Simulation summary

HSE06 predicts that GeSi3C4 [P-4m2] (-1.5% uniaxial strain along [001]) has a calculated bandgap of 2.29 eV. r2SCAN gives SrLa2Ni [C2/m] a calculated bandgap of 0.00 eV. HSE06 predicts that B4N4Se3 [P2] has a calculated bandgap of 2.56 eV. LAK gives ZrTi2Se6 [P-3m1] (uniaxial strain ε = -2.4% along [1-100]) a calculated bandgap of 0.00 eV. HSE06 predicts that RbBrCl2 [R-3m] (-2% biaxial strain parallel to (0001)) has a calculated bandgap of 3.77 eV. When unstrained LiO (P63/mmc) is measured, the optical gap is 3.0 eV (powder, 295 K, UV/Vis diffuse reflectance). HSE06 predicts that hexagonal dilithium peroxide [P63/mmc] (uniaxial strain ε = +0.75% along [1-100]) has a calculated bandgap of 4.62 eV. HSE06 gives Al3InS4Se2 [Cm] a calculated bandgap of 3.23 eV. r2SCAN+U+rVV10 gives Tl3Ni2F7 [Cmmm] a calculated bandgap of 3.36 eV. HSEsol predicts that Ca36N11HTe18 [C2] has a calculated bandgap of 0.87 eV. HSE06 predicts that ZrNb2O7 [C2/c] has a calculated bandgap of 4.38 eV. HSE06 predicts that CaMg3GeN4 [I41/a] has a calculated bandgap of 3.42 eV. HSE06 gives SrAu2Ge [Cmcm] a calculated bandgap of 0.00 eV. HSEsol gives the (001) surface of NbRuP [Pnma] (film thickness 14.3 Å) a calculated bandgap of 0.00 eV. r2SCAN predicts that YNi4In [F-43m] has a calculated bandgap of 0.00 eV. HSE06 predicts that Cs3K2AgCl6 [C2/m] has a calculated bandgap of 4.77 eV. HSE06 predicts that CuMn(SeO4)2 [C2/m] has a calculated bandgap of 3.07 eV. HSE06 predicts that ScSiCN [P63mc] has a calculated bandgap of 2.74 eV. HSE06 gives Tl2Pb2Te3 [C2/m] a calculated bandgap of 0.87 eV. r2SCAN+D4 predicts that AuGeTe [Pmn21] has a calculated bandgap of 0.00 eV. HSE06 predicts that C13H10CdCl2N6 [P-1] has a calculated bandgap of 3.76 eV. HSE06 predicts that Cs2In2As2O [C2/m] has a calculated bandgap of 1.76 eV. As measured, unstrained AuZn3 (primitive cubic, Pm-3n) has a band gap of 0 eV (a metal, no gap). HISS gives AuZn3 [Pm-3m] (using the AuNi3 cell parameters) a calculated bandgap of 0.00 eV. HSE06 predicts that Ba3Hg2P4 [C2/m] has a calculated bandgap of 0.00 eV. r2SCAN+SOC gives the (0001) surface of Pd2Sn3 [P63/mmc] (film thickness 6.5 Å) a calculated bandgap of 0.00 eV.